DFT results

Experiment gives MgCr2O4 (I41/amd) an ordered moment of 1.63 μB (for Cr, neutron powder diffraction). At the AM05 level, MgCr2O4 (space group Cmcm) shows a spin magnetic moment of Cr of 2.20 μ_B.

According to r2SCAN+D3, Sr3Cr2O8 (space group R-3m, no. 166) has a spin magnetic moment of Cr of 0.75 μ_B.

Measurements on NaCrSi2O6 (C2/c) find an ordered moment of 2.3 μB (for Cr). According to revPBE, ureyite (NaCrSi2O6) has a spin magnetic moment of Cr of 2.39 μ_B.

According to rVV10, 1T-chromium ditelluride has a spin magnetic moment of Cr of 2.68 μ_B.

According to optB88-vdW, Cr7C3 (space group Pnma) has a spin magnetic moment of Cr of 0.00 μ_B.

According to revPBE, Sc3CrO6 (space group R-3, no. 148) has a spin magnetic moment of Cr of 2.42 μ_B.

As measured, CrF3 (R-3c) has an ordered moment of 3 μB (rhombohedral VF3 type, for Cr, neutron diffraction). According to rev-vdW-DF2, chromium trifluoride (space group R-3c, no. 167) has a spin magnetic moment of Cr of 2.32 μ_B.